Simulation summary

tetragonal NpCu2CeO2Se2 in #99 by r²SCAN → ΔHf -2.1 eV atom⁻¹
B2 IrSc by PET-MAD (a learned potential that was trained on r²SCAN), at its own relaxed structure and not DFT's → ΔHf -1.1 eV atom⁻¹; vs observed: formation enthalpy = -0.9297 eV/atom (powder, direct synthesis calorimetry)